Calculated properties

| crystal | space group | measured | method | result |
|---|---|---|---|---|
| PbRuF7 | P-1 | - | HSE06 | computed smallest valence-to-conduction band separation at the same k-point 3.08 eV |
| AlZrTaO6 | P321 | - | HSE06 | computed smallest valence-to-conduction band separation at the same k-point 5.47 eV |
| K2Hg3F8 | No. 12 | - | HSE06 | computed smallest valence-to-conduction band separation at the same k-point 3.85 eV |
| PaSeSBr | P3m1 | - | HSE06 | computed smallest valence-to-conduction band separation at the same k-point 2.19 eV; computed energy gap including spin-orbit interaction 1.93 eV; computed smallest direct gap including spin–orbit coupling (SOC) 2.01 eV |
| Rb2CdCl3F | Immm | - | r²SCAN+rVV10 | computed smallest valence-to-conduction band separation at the same k-point 4.51 eV |
| diaspore (AlO(OH)) | Pnma | - | HSE06 | computed smallest valence-to-conduction band separation at the same k-point 7.63 eV; computed energy gap including spin-orbit interaction 7.63 eV |
| CaCu3Fe2Sb2O12 | No. 201 | - | r²SCAN+U | computed smallest valence-to-conduction band separation at the same k-point 2.37 eV; computed energy gap including spin-orbit interaction 2.23 eV |
| orthorhombic AgTaO3 | No. 63 | AgTaO3 (perovskite type): density 9.244 g/cm³ (X-ray cell volume) | HSE06 | computed smallest valence-to-conduction band separation at the same k-point 3.36 eV; computed energy gap including spin-orbit interaction 3.32 eV; calculated density 9.19 g/cm^3; signed distance to the hull of all other phases (positive above) 9 meV atom⁻¹ |
| ordered PtTe0.5Se1.5 | No. 12 | - | HSE06 | computed smallest valence-to-conduction band separation at the same k-point 1.11 eV; computed energy gap including spin-orbit interaction 0.31 eV; computed smallest direct gap including spin–orbit coupling (SOC) 1.09 eV |
| Ca3N2 | No. 12 | Ca3N2 (α, anti-bixbyite, Ia-3): band gap 1.55 eV | HSE06 | computed smallest valence-to-conduction band separation at the same k-point 2.48 eV |
| Ag2CdGeS4 | No. 82 | Ag2CdGeS4 (Pna21): optical gap 2.32 eV (at an unstated temperature, by diffuse reflectance spectroscopy) | HSE06 | computed smallest valence-to-conduction band separation at the same k-point 1.96 eV |
| Na2SrThBr8 | No. 10 | - | HSE06 | computed smallest valence-to-conduction band separation at the same k-point 4.39 eV; computed energy gap including spin-orbit interaction 4.31 eV; computed smallest direct gap including spin–orbit coupling (SOC) 4.31 eV |
| ordered Cs0.5Rb0.5CoCl3 | No. 15 | - | r²SCAN+U+rVV10 | computed smallest valence-to-conduction band separation at the same k-point 3.39 eV |
| K4TlCl5 | No. 71 | - | HSE06 | computed smallest valence-to-conduction band separation at the same k-point 4.87 eV; computed energy gap including spin-orbit interaction 4.38 eV; computed smallest direct gap including spin–orbit coupling (SOC) 4.43 eV |
| Re2Sb4O13 | P-1 | - | HSE06 | computed smallest valence-to-conduction band separation at the same k-point 3.76 eV; computed energy gap including spin-orbit interaction 3.67 eV; computed smallest direct gap including spin–orbit coupling (SOC) 3.74 eV |
| Tl2Mn2O7 | No. 227 | optical gap 1.6 eV (polycrystal, 295 K, interband onset of optical conductivity) | r²SCAN+U | computed smallest valence-to-conduction band separation at the same k-point 1.02 eV; computed energy gap including spin-orbit interaction 0.21 eV |